DFT results

| Compound | Space group | Case | Functional | Remark | Magnetic moment [μB/atom] | observed |
|---|---|---|---|---|---|---|
| tetragonal Fe2B | I4/mcm | - | HSEsol | - | 1.72 | saturation moment per atom = 1.27 μB (extrapolated to 0 K) |
| PdTe₁₅O₃₁ | P1 | - | HSE06+D3 | - | 0.00 | - |
| InRuCoSc | F-43m | - | r²SCAN | - | 0.00 | - |
| Zr6PdIn | Pm-3 | - | r²SCAN | - | 0.05 | - |
| PuScLi₂S₄ | P2/m | - | r²SCAN | - | 0.62 | - |
| ZnAg₅Pd₆ | Immm | - | r²SCAN | - | 0.00 | - |
| Au₅Fe | Cmmm | - | r²SCAN | not the ground state | 0.56 | - |
| WZrSi | Pnma | - | r²SCAN | - | 0.00 | - |
| BiNi₂Mn | Pmna | - | r2SCAN+rVV10 | - | 0.59 | - |
| RhMnAs | P-62m | - | r²SCAN | - | 0.00 | - |
| AlFeMnV | F-43m | - | WC | - | 0.24 | saturation moment per atom = 0.21 μB (quaternary Heusler with Fe/Mn disorder, 3 K, isothermal magnetization) |
| CrGeSTe | R-3m | - | PBEsol | - | 1.00 | - |
| TiMn2Ga5 | I4/mmm | - | r²SCAN | - | 0.75 | - |
| MoMnIrGe | F-43m | -1% uniaxial strain along [001] | r²SCAN | doubtful | 0.52 | - |
| InMg₂CuSe₄ | Cm | - | r2SCAN+rVV10 | - | 0.00 | - |
| RuAg₂Br₆ | Fm-3m | on the lattice of K2RuBr6 | PBEsol | - | 0.22 | - |
| NbScO₄ | C2/m | - | r²SCAN | - | 0.00 | - |
| HgCaC₄ | P6/mmm | - | r2SCAN+rVV10 | - | 0.00 | - |
| AlMn₃Ta₂ | Cmmm | on the lattice of V2Mn3Al | PBEsol | - | 0.23 | - |
| Co₅NbTi₄ | P4/mmm | - | r2SCAN+rVV10 | - | 0.55 | - |
| CdMg₂SeS₂ | Cmc2₁ | - | r²SCAN | - | 0.00 | - |
| Co4NiAl3 | P4mm | +3.38% shear strain between [001] and [100] | r²SCAN | - | 0.67 | - |
| V₅Ge₂As | I4/mcm | - | r²SCAN | - | 0.00 | - |
| GaVMn₂ | Fm-3m | - | r²SCAN | - | 1.11 | saturation moment per atom = 0.47 μB (polycrystal, 5 K, magnetometry) |